r²SCAN, harmonic predicts that PaAl4 (space group I4/mmm) has a ratio of the lowest phonon gap's upper edge to its lower (1 if there is no gap) by r2SCAN of 1.22, a zero-point energy by r2SCAN of 41.8 meV per atom and a vibrational entropy at 298 K by r2SCAN of 144.5 J/(mol K).

a learned potential, quasi-harmonic to first order, at constant pressure, on a structure that the potential relaxed and DFT didn't gives Li2LaSe2I (space group P-3m1) a heat capacity at constant pressure at 300 K by a learned potential of 151.8 J/(mol K).

PBEsol predicts that B1 scandium monoselenide (ScSe) has a mean linear thermal expansion coefficient at 300 K of 14.14 10⁻⁶/K, a mean Grüneisen parameter at 300 K of 1.916, a heat capacity at constant pressure at 300 K of 49.18 J/(mol K) and an entropy at 298.15 K of 69.48 J/(mol K).

PBEsol, harmonic gives LiMgPtSn (space group F4̄3m) (element: Pt) a ratio of the lowest phonon gap's upper edge to its lower (1 if there is no gap) by PBEsol of 1.13, a zero-point energy by PBEsol of 35.5 meV per atom, a vibrational entropy at 298 K by PBEsol of 132.0 J/(mol K), a mean frequency of Pt's vibrations by PBEsol of 81 cm⁻¹, a mean force constant of Pt by PBEsol of 90 N/m and a root-mean-square displacement of Pt along one axis at 0 K by PBEsol of 0.0355 Å.

a learned potential, harmonic, on a structure that the potential relaxed and DFT didn't gives BaCa₂Br₆ (space group Pnma) a ratio of the lowest phonon gap's upper edge to its lower (1 if there is no gap) by a learned potential of 1.25, a zero-point energy by a learned potential of 20.5 meV per atom and a vibrational entropy at 298 K by a learned potential of 408.6 J/(mol K).

PBEsol, quasi-harmonic to first order, at constant pressure gives BaPbSn (space group P3m1) a heat capacity at constant pressure at 300 K by PBEsol of 75.0 J/(mol K).

r²SCAN, quasi-harmonic to first order, at constant pressure, with the electrons' part, if any predicts that Al₄Si₇P₅ (space group P4̄m2) has a heat capacity at constant pressure at 300 K by r2SCAN of 328 J/(mol K).

PBEsol gives NbAs (space group P-6m2) a mean linear thermal expansion coefficient at 300 K of 6.227 10⁻⁶/K, a mean Grüneisen parameter at 300 K of 1.417, a heat capacity at constant pressure at 300 K of 46.34 J/(mol K) and an entropy at 298.15 K of 54.50 J/(mol K). When NbAs (Weyl semimetal phase, I41md) is measured, the heat capacity is 46.08 J/(mol K) (single crystal, 300 K, thermal relaxation calorimetry).

PET-OMAD, quasi-harmonic to first order, at constant pressure (on a structure that the potential relaxed and DFT didn't) gives Ca₂Pt₂In (space group P4/mbm) a heat capacity at constant pressure at 300 K by a learned potential of 123.0 J/(mol K).

PET-OMAD, quasi-harmonic to first order, at constant pressure (on a structure that the potential relaxed and DFT didn't) gives Ba₃Rh₅In (space group P3̄m1) a heat capacity at constant pressure at 300 K by a learned potential of 229.5 J/(mol K).

PBEsol, harmonic, at constant volume gives PbGeTeO6 (space group P312) a harmonic heat capacity at 298 K by PBEsol of 169.2 J/(mol K).

PBEsol, quasi-harmonic to first order, at constant pressure, with the electrons' part, if any predicts that La3Th5 (space group Im-3m) has a heat capacity at constant pressure at 300 K by PBEsol of 208.0 J/(mol K).

PBEsol gives cooperite (platinous sulfide) (PtS) an entropy at 298.15 K of 56.12 J/(mol K). As measured, it has a standard entropy of 55.1 J/(mol K) (298 K).

PBEsol predicts that NaTl-type LiCd (space group Fd-3m) has a lowest optical phonon at the zone centre (negative if imaginary) of 119.6 cm⁻¹, a mean linear thermal expansion coefficient at 300 K of 25.91 10⁻⁶/K, a mean Grüneisen parameter at 300 K of 1.504, a heat capacity at constant pressure at 300 K of 48.14 J/(mol K) and an entropy at 298.15 K of 70.24 J/(mol K). In experiments on it, the linear thermal expansion coefficient is 38 10⁻⁶/K (293 K).

PET-OMAD-S (machine-learned potential) predicts that AlB2-type zirconium boride (ZrB2) (at 7.5 GPa) has an entropy at 298.15 K of 36.27 J/(mol K). As measured, ZrB2 (P6/mmm) at ambient pressure has a standard entropy of 35.9 J/(mol K) (298 K).

PBEsol predicts that antifluorite Li2Te (space group Fm-3m) has a mean linear thermal expansion coefficient at 300 K of 23.71 10⁻⁶/K, a mean Grüneisen parameter at 300 K of 1.165, a heat capacity at constant pressure at 300 K of 68.91 J/(mol K) and an entropy at 298.15 K of 89.31 J/(mol K).

PET-OMAD-S (machine-learned potential) predicts that potassium bromoplatinite (K₂PtBr₄) (space group P4/mmm) has an entropy at 298.15 K of 330.89 J/(mol K).

PET-OMAD-S (machine-learned potential) predicts that Cu₄I₃Cl (space group P4̄3m) has a mean linear thermal expansion coefficient at 300 K of 17.72 10⁻⁶/K, a mean Grüneisen parameter at 300 K of 1.626, a heat capacity at constant pressure at 300 K of 198.40 J/(mol K) and an entropy at 298.15 K of 347.44 J/(mol K).

a learned potential, harmonic, at constant volume, on a structure that the potential relaxed and DFT didn't gives ScBO3 (space group C2/c) a harmonic heat capacity at 298 K by a learned potential of 74.5 J/(mol K).

PBEsol predicts that half-Heusler lithium zinc nitride (LiZnN) has a lowest optical phonon at the zone centre (negative if imaginary) of 340.4 cm⁻¹, a mean linear thermal expansion coefficient at 300 K of 13.51 10⁻⁶/K, a mean Grüneisen parameter at 300 K of 1.550, a heat capacity at constant pressure at 300 K of 58.23 J/(mol K) and an entropy at 298.15 K of 53.79 J/(mol K).

PBEsol gives Zr₂CN (space group P4/mmm) an entropy at 298.15 K of 69.64 J/(mol K).

PBEsol, quasi-harmonic to first order, at constant pressure, with the electrons' part, if any predicts that ScVO4 (space group Cmcm) has a heat capacity at constant pressure at 300 K by PBEsol of 110.4 J/(mol K).

PBEsol, harmonic gives MgBeF₄ (space group Cmcm) a ratio of the lowest phonon gap's upper edge to its lower (1 if there is no gap) by PBEsol of 1.03, a zero-point energy by PBEsol of 71.0 meV per atom, a vibrational entropy at 298 K by PBEsol of 109.8 J/(mol K) and a harmonic heat capacity at 298 K by PBEsol of 111.6 J/(mol K).

a learned potential, harmonic, on a structure that the potential relaxed and DFT didn't predicts that Li₂GeWO₆ (space group R3) has a ratio of the lowest phonon gap's upper edge to its lower (1 if there is no gap) by a learned potential of 1.06, a zero-point energy by a learned potential of 76.5 meV per atom and a vibrational entropy at 298 K by a learned potential of 156 J/(mol K).